Compound  Space group  Functional  Result  experiment
magnesium cyanamide  I4̄2d  r²SCAN  wavenumber of the lowest-lying optical phonon at the Brillouin zone centre (negative if imaginary) 83.33 1/cm  -
AlNbO4  C2/c  PBEsol  wavenumber of the lowest-lying optical phonon at the Brillouin zone centre (negative if imaginary) 167.4 1/cm; direction-averaged lattice contribution to the thermal conductivity at 300 K 6.696 W/mK; lattice thermal conductivity (κxx + κyy + κzz)/3 at 300 K with one isotope per element 6.698 W/mK; average ε∞ 5.671; direction-averaged n(0) 2.381  AlNbO4 (C2/m): thermal conductivity 2 W/(m K) (polycrystal, 90.6% dense, 298 K, laser flash with DSC heat capacity)